Calculated properties

We ran HSE06+D3 on monoclinic C2 Cs1 F6 N1 O4 S2 [C2/c, monoclinic] and found that its E_form is -1.44 eV atom⁻¹. We ran rSCAN on orthorhombic titanium ruthenium tungsten nitride (TiRuW₂N₄) [Pmm2, orthorhombic] (remark: doubtful: it includes the strain energy of another functional's geometry) and found that its E_form is -0.53 eV atom⁻¹. We ran r²SCAN on hexagonal zirconium beryllium boride (ZrBeB) [P-6m2, hexagonal] and found that its E_form is -0.63 eV atom⁻¹. We ran OFR2 on tetragonal hafnium tungsten nitride (Hf₂WN₃) [I4/mmm, tetragonal] and found that its E_form is -1.34 eV atom⁻¹. We ran DFT-LDA on hexagonal intermetallic ZnZr₆Sn [P-6m2, hexagonal] (remark: doubtful: it includes the strain energy of another functional's geometry) and found that its E_form is -0.28 eV atom⁻¹. We ran r²SCAN on SrMgCuSi2 [I-4m2] and found that its E_form is -0.35 eV atom⁻¹. When tetragonal yttrium iron rhodium boride (Y₂FeRh₅B₂) [P4/mbm, tetragonal] is calculated with r²SCAN, the E_form is -0.71 eV atom⁻¹. We ran r²SCAN on tetragonal intermetallic Sc₄Pt₃Zn [P4/mmm, tetragonal] and found that its E_form is -1.11 eV atom⁻¹. We ran r2SCAN+rVV10 on monoclinic U(C₂O₄)₂·2H₂O [C2/c, monoclinic] and found that its E_form is -1.53 eV atom⁻¹. When monoclinic vanadium nickel silicide (VNiSi) [C2/m, monoclinic] is calculated with GGA-PBEsol, the E_form is -0.50 eV atom⁻¹. When anatase-type TaNO is calculated with rev-vdW-DF2, the E_form is -2.02 eV atom⁻¹. When tetragonal As2 Ca2 Mg2 O1 [I4/mmm, tetragonal] is calculated with r²SCAN, the E_form is -1.75 eV atom⁻¹. We ran r²SCAN on Y6Au2C [P21/c] and found that its E_form is -0.61 eV atom⁻¹. We ran r²SCAN on BaLaF5 [P4/mmm] and found that its E_form is -4.35 eV atom⁻¹. When hexagonal hafnium gallium carbide (Hf₂GaC) [P6₃/mmc, hexagonal] is calculated with MACE-MPA-0 (machine-learned potential), the E_form is -0.79 eV atom⁻¹. We ran r²SCAN on cubic intermetallic LaAl₃ [Pm-3m, cubic] and found that its E_form is -0.29 eV atom⁻¹. Experiment gives LaAl3 (P63/mmc) a formation enthalpy of -176 kJ/mol, or -0.456 eV/atom (powder, direct calorimetry). When rhombohedral Ir1 La8 S3 Se4 [R-3m, rhombohedral] is calculated with r2SCAN+rVV10, the E_form is -2.17 eV atom⁻¹. We ran DFT-LDA on cubic Mg₂Ge and found that its E_form is -0.31 eV atom⁻¹. As measured, Mg2Ge (Fm-3m) has a formation enthalpy of -115 kJ/mol, or -0.398 eV/atom. We ran r2SCAN+SOC on monoclinic intermetallic AgCu₂Sn₄ [C2/m, monoclinic] (remark: doubtful: it includes the strain energy of another functional's geometry) and found that its E_form is 0.10 eV atom⁻¹. We ran r²SCAN on V4Cu2CN [P-3m1] and found that its E_form is -0.45 eV atom⁻¹. We ran r2SCAN+U+rVV10 on trigonal potassium calcium manganese bromide (K₃CaMn₂Br₉) [P-3m1, trigonal] and found that its E_form is -1.71 eV atom⁻¹. When PdCoNiSi6 [Imm2] is calculated with DFT-LDA (remark: doubtful: it includes the strain energy of another functional's geometry), the E_form is -0.47 eV atom⁻¹. When tetragonal Ga1 Si1 Te4 [I-4, tetragonal] is calculated with r2SCAN+rVV10, the E_form is -0.12 eV atom⁻¹. When tetragonal nickel manganese silicide (Ni₂MnSi) [I-4m2, tetragonal] is calculated with r²SCAN, the E_form is -0.38 eV atom⁻¹. When monoclinic Cd1 Ge2 Na4 Se6 [C2, monoclinic] is calculated with r²SCAN, the E_form is -0.93 eV atom⁻¹. We ran r²SCAN on tetragonal strontium calcium rhodium arsenide (Sr₂CaRh₄As₃) [P-4m2, tetragonal] and found that its E_form is -0.82 eV atom⁻¹. When monoclinic thallium vanadium fluoride (Tl₂VF₅) [C2/c, monoclinic] is calculated with r2SCAN+U, the E_form is -2.61 eV atom⁻¹. We ran r²SCAN on orthorhombic bismuth rhodium oxide (BiRh₃O₆) [Cmmm, orthorhombic] and found that its E_form is -1.00 eV atom⁻¹. When Ca3CdF8 [Pm-3m] is calculated with DFT-LDA, the E_form is -3.80 eV atom⁻¹. We ran r²SCAN on tetragonal zirconium copper arsenide (ZrCuAs₂) [I4/mmm, tetragonal] and found that its E_form is -0.61 eV atom⁻¹. When rhombohedral intermetallic Ta₂W₄Ti [R-3m, rhombohedral] is calculated with DFT-LDA (remark: doubtful: it includes the strain energy of another functional's geometry), the E_form is -0.04 eV atom⁻¹. We ran r2SCAN+rVV10 on a configurationally random alloy of W₀.₉₅Zr₀.₀₅S₂ [R3m, rhombohedral] and found that its E_form is -0.93 eV atom⁻¹.